formula & space group & case & experimental value & theory & remark & result \\
\hline
YGaF6 & C2/m & - & - & hybrid DFT (HSE06) & - & theoretical band gap 8.52 eV \\
LaRuAl5 & P4/mmm & - & - & DFT (r2SCAN) & - & absorption cross section per unit volume of a small sphere in water from 400 to 700 nm 16 μm²/μm³; absorption cross section per unit volume of a small sphere in water from 700 to 1350 nm 6.5 μm²/μm³ \\
Ga$_4$Te$_3$ & #58 & (101) slab & - & r2SCAN+rVV10 & - & surface formation energy 0.44 J/m^2 \\
CoSeO4·H2O & C2/c & - & - & r2SCAN+U & - & CBM effective mass 0.55 m₀ \\
Ga$_4$La$_2$LuSc & #123 & - & - & DFT (PBEsol) & - & mean atomic volume 22.2 Å³/atom \\
HfPt$_6$Ti & #123 & - & - & DFT (r2SCAN) & - & DOS at E$_F$ 0.14 per eV per atom \\
Pt$_2$RbS$_3$ & #166 & sulfur vacancy (V$_\text{S}$) & - & hybrid DFT (HSE06) & - & double donor level (+1/+2) above E$_v$ 0.04 eV; double donor level (+1/+2) below E$_c$ 2.13 eV; donor level (0/+1) above E$_v$ 0.35 eV; donor level (0/+1) below E$_c$ 1.82 eV; acceptor level (-1/0) above E$_v$ 1.92 eV; acceptor level (-1/0) below E$_c$ 0.24 eV \\
AgEu$_2$Si$_3$ & #70 & - & - & DFT (r2SCAN) & - & interband imaginary permittivity ε″ at 3 eV 12; interband imaginary permittivity ε″ at 5 eV 8.5 \\
LaO2 & Amm2 & - & - & DFT (r2SCAN) & - & frequency of the lowest Γ-point optical mode (negative values denote imaginary frequencies) 110.7 cm^-1; lattice thermal conductivity at 300 K, averaged over x, y and z 8.307 W/(m K); mean κ$_{lat}$ of the monoisotopic crystal at T = 300 K 8.314 W/(m K) \\
Cs$_3$N$_{11}$P$_6$ & #213 & - & - & hybrid DFT (HSE06) & - & theoretical band gap 5.49 eV \\
Ni$_5$Zn$_6$ & #71 & - & - & DFT (r2SCAN) & - & DOS at E$_F$ 0.46 per eV per atom \\
LaZnAsO & R-3m & - & - & DFT (r2SCAN) & - & zz component of the O electric-field-gradient tensor in its principal axis system -1.26 ×10²¹ V/m²; asymmetry parameter of the electric field gradient at O 0.00; size of the O NMR quadrupolar coupling C$_Q$ 0.779 MHz; highest ν$_{NQR}$(O) 0.234 MHz \\
SmTb2YN4 & P2/m & - & - & DFT (r2SCAN) & - & CBM effective mass 0.18 m₀ \\
Be4Te3Se & P-4m2 & interstitial Be, in the growth that favours it most & - & r2SCAN with HSE06 band edges & further charges may be stable & formation energy in the +2 charge state with the Fermi level at the valence band maximum 0.90 eV; formation energy in the +1 charge state with the Fermi level at the valence band maximum 2.25 eV; formation energy in the 0 charge state with the Fermi level at the valence band maximum 4.14 eV \\
HfO$_4$Zr & #7 & vacancy–tantalum complex (V$_\text{O}$–Ta$_\text{Hf}$), ordered mixed crystal & - & hybrid DFT (HSE06) & - & transition level (+1/+3) above E$_v$ 3.55 eV; transition level (+1/+3) below E$_c$ 2.03 eV; donor level (0/+1) above E$_v$ 4.51 eV; donor level (0/+1) below E$_c$ 1.07 eV; acceptor level (-1/0) above E$_v$ 4.83 eV; acceptor level (-1/0) below E$_c$ 0.76 eV \\
BC$_2$V$_4$ & #63 & - & - & DFT (r2SCAN) & - & V 3d partial density of states at the Fermi level per eV per V atom 0.72; B 2p partial density of states at the Fermi level per eV per B atom 0.057; C 2p partial density of states at the Fermi level per eV per C atom 0.052 \\
baddeleyite (O$_2$Zr) & - & magnesium–lanthanum complex (Mg$_\text{Zr}$–La$_\text{Zr}$) & - & PBE0 & - & E$_b$ (energy released on pairing) for La$_\text{Zr}^{-1}$ + Mg$_\text{Zr}^{-2}$ → (La$_\text{Zr}$-Mg$_\text{Zr}$)$^{-3}$ -0.11 eV \\
C$_7$H$_9$LiO$_9$S & #2 & - & - & DFT (r2SCAN) & - & non-SOC r2SCAN band gap 3.24 eV \\
C$_3$Sc$_4$ & #220 & temperature: 900, bands: hse06, carriers: electrons, doping: 19 & - & AMSET without the carriers' screening of phonons (r2SCAN's bands fitted to HSE06's, with spin-orbit coupling) & - & AMSET-predicted Seebeck coefficient α at 900 K for 10¹⁹ cm⁻³ electron doping -496 uV/K; (S²σ)_max (n-type, T = 900 K, AMSET) 22.6 μW/(cm K²); peak n-type thermoelectric power factor S²σ at 900 K along the most favorable axis, from AMSET 22.6 μW/(cm K²); ratio of the maximum n-type power factor along the best axis to the worst-axis power factor at the same carrier concentration (AMSET, 900 K) 1.0; maximum n-type thermoelectric figure of merit at 900 K for an assumed κ$_L$ 1.06 \\
ZnSnBi2 & I-42d & (102) surface & - & r2SCAN+rVV10 & - & surface formation energy 0.55 J/m^2 \\
Al$_2$BaTe$_4$ & #66 & - & - & r2SCAN+D4 & - & CBM effective mass 0.33 m₀ \\
SrRu2O6 & P-31m & +1.5% shear strain between [1-100] and [0001] & - & vdW-DF3-opt2 & - & frequency of the lowest Γ-point optical mode (negative values denote imaginary frequencies) 100.5 cm^-1 \\
HgIn$_2$S$_4$ thiospinel & - & - & volume = 22.57 Å³/atom (diffraction) & DFT-LDA & - & mean atomic volume 22.3 Å³/atom \\
Li$_2$O$_3$Te & #2 & - & - & hybrid DFT (HSE06) & - & theoretical direct gap E$_g$^dir 4.80 eV; theoretical E$_g$ (with SOC) 4.62 eV; theoretical direct band gap with SOC 4.79 eV \\
Pd$_6$TeZr & #123 & - & - & DFT (r2SCAN) & - & spectral position of the reflectivity minimum 720 nm; reflectivity at the dip wavelength 46 % \\
AlMgPt$_2$Sr & #119 & - & - & DFT (r2SCAN) & - & unscreened Drude plasma energy 5.31 eV; lowest principal unscreened plasma frequency 5.18 eV; lowest plasmon energy 12.23 eV; negative of the ratio of the real to the imaginary part of the permittivity at 633 nm 0.51; fraction of incident sunlight absorbed by an opaque specimen 36 %; visible light transmission (VLT) through a 10 nm film 37 % \\
Fe$_3$Zn & #65 & - & - & DFT (r2SCAN) & - & zz component of the Zn electric-field-gradient tensor in its principal axis system 2.94 ×10²¹ V/m²; asymmetry parameter of the electric field gradient at Zn 0.93; size of the Zn NMR quadrupolar coupling C$_Q$ 8.67 MHz; highest ν$_{NQR}$(Zn) 2.32 MHz \\
LaCu2Ge2 & I4/mmm & (103) surface & - & DFT (r2SCAN) & - & surface formation energy 1.01 J/m^2 \\
PtRhTaV & #47 & - & - & DFT (r2SCAN) & - & free-carrier plasma frequency 4.09 eV; rms electron group velocity at E$_F$ 4.14 ×10⁵ m/s; bulk resistivity × electron mean free path 13.3 ×10⁻¹⁶ Ω m²; plasma frequency along the direction where it is lowest 3.66 eV; largest principal plasma frequency 4.30 eV; ρλ product along the best axis 11.8 ×10⁻¹⁶ Ω m² \\
BFMg$_2$O$_3$ & #62 & boron vacancy (V$_\text{B}$) & - & r2SCAN with HSE06 band edges & - & triple acceptor level (-3/-2) above E$_v$ 4.28 eV; triple acceptor level (-3/-2) below E$_c$ 2.26 eV \\
FeSc2SnO6 & P1 & - & - & r2SCAN+U & - & shear modulus G 68.3 GPa; tensile modulus 182 GPa; Poisson coefficient 0.33; calculated density 5.11 g/cm^3; bulk modulus under hydrostatic loading 176 GPa; A^U 0.13 \\
AlNi$_4$Si & #26 & - & - & DFT (r2SCAN) & - & interband imaginary permittivity ε″ at 3 eV 9.3; interband imaginary permittivity ε″ at 5 eV 8.6 \\